Simulation summary

[r²SCAN] Tl2TeO6 (space group P312): V/N = 13.4 A^3/atom
[GGA-PBEsol] 2H-SiC (space group P63mc): V/N = 10.4 A^3/atom; vs observed: volume = 10.34 Å³/atom (diffraction)